Calculated properties

HSE06@PBE gives Al₂InP₃ (space group P3m1, No. 156) a theoretical band gap of 1.96 eV. DFT-PBE gives Pt₂NaKTe₄ (space group Cm, No. 8) a theoretical band gap of 0.46 eV. DFT-r2SCAN gives HgRbF₃ (space group I4/mcm, No. 140) a theoretical band gap of 1.36 eV. DFT-PBE gives ordered AlP₀.₅As₀.₅ (space group R3̄m, No. 166) a theoretical band gap of 0.00 eV. DFT-r2SCAN gives ordered Mg₀.₅Zn₀.₅O (space group Pna2₁, No. 33) a theoretical band gap of 2.72 eV. Experiment gives Mg0.5Zn0.5O (alloy) a band gap of 4.5 eV (film, metastable solid solution). DFT-HSE06 predicts that AlBaSiH (space group P3m1, No. 156) has a theoretical band gap of 1.14 eV. DFT (LDA) predicts that TiNb (space group Pm3̄m, No. 221) (same cell size and shape as NbRu) has a theoretical band gap of 0.00 eV. DFT-HSE06 predicts that HfPbSe₃ (space group Pnma, No. 62) has a theoretical band gap of 1.57 eV. DFT-HSE06 predicts that CaSb₃O₄Br₃ (space group I4mm, No. 107) has a theoretical band gap of 1.69 eV. DFT-PBEsol predicts that a sheet of ordered GeS₀.₅Se₀.₅ has a theoretical band gap of 1.01 eV. DFT-HSE06 predicts that dilithium carbonate (space group C2/m, No. 12) has a theoretical band gap of 7.09 eV. Experiment gives Li2CO3 (C2/c) an optical gap of 7.5 eV (roughly, between 7.1 and 7.6 eV by the onset's assumed shape, at 295 K, by reflection electron energy loss spectroscopy). an optimally tuned hybrid with spin-orbit coupling predicts that caesium hexafluorobismuthate (space group R3̄, No. 148) has a theoretical band gap of 7.99 eV.